Cs2RbPuBr6 (P21/c) by r2SCAN+U => electric field gradient V_zz at Cs -2.55 ×10²¹ V/m², η_Q(Cs) 0.29, unsigned quadrupole coupling constant (QCC) of Cs 0.212 MHz, highest zero-field quadrupole resonance frequency of the Cs nuclei 0.045 MHz, electric field gradient V_zz at Rb 0.94 ×10²¹ V/m², η_Q(Rb) 0.12
MoSi2-type Ti2Pd, (110) in-plane biaxial strain of +0.75% by PET-MAD-S 1.6 (machine-learned potential) => volume 16.1 Å³ per atom; vs experiment: unstrained Ti2Pd (I4/mmm): volume 16.00 Å³/atom (diffraction)
AsTeS2 (#1) by r2SCAN and r2SCAN+rVV10 => largest electro-optic tensor element r_ij 10.7 pm/V, largest product of the cubed refractive index and the Pockels coefficient 327 pm/V, highest n³r normalized by the relative permittivity in the field direction 29.8 pm/V
NASICON-type sodium titanium phosphate by r2SCAN => shear modulus 61 GPa, elastic modulus (E) 157 GPa
intermetallic La3Zn8 (#71) by r2SCAN (remark: metallic, and in good metals electrons carry most of the heat) => K/G 2.59, P-wave velocity V_P 3.89 km/s, speed of sound (transverse waves) 1.96 km/s, average speed of sound 2.20 km/s, Debye characteristic temperature 235 K, κ_min 0.56 W/mK
strontium titanium nitride (SrTiN2) (#129), Sr-site vacancy, under the most favorable growth conditions for the defect by r2SCAN with HSE06 band edges (remark: further charges may be stable) => defect formation energy at mid-gap 3.67 eV
ML HfSe2/Au(111) by r2SCAN+rVV10 => unrelaxed work of separation W_sep 0.556 J m⁻², equilibrium interlayer distance d_eq 2.885 Å, work function Φ of the contact 5.322 eV, vacuum-level shift ΔE_vac upon sheet adsorption -0.376 eV
C5H6N4 (#2) by r2SCAN+rVV10 => E_hull 177 meV per atom, cohesive energy per atom 4.82 eV/atom, D_calc 1.51 g/cc
intermetallic ScNiAl (#62) by r2SCAN => Sc 3d projected DOS at the Fermi level (states/eV per Sc atom) 0.54, Ni 3d projected DOS at the Fermi level (states/eV per Ni atom) 0.26, Al 3p projected DOS at the Fermi level (states/eV per Al atom) 0.34
Hf2TiSi2 (P4/mbm) by r2SCAN => magnetization M 0.00 μB per atom
calcium bismuth fluoride (Ca2BiF2) (#139) by r2SCAN => CIE L* 84, a* -15, yellowness (b*) 57, chroma C* 60
Ba2Sb2O5 (Pnma) by r2SCAN shifted to the HSE06 gap => long-wavelength index of refraction 1.96, high-frequency relative permittivity 3.85, 589 nm refractive index 2.03, birefringence Δn at long wavelengths 0.081, birefringence value (Δn) at λ = 589 nm 0.128, Abbe number 17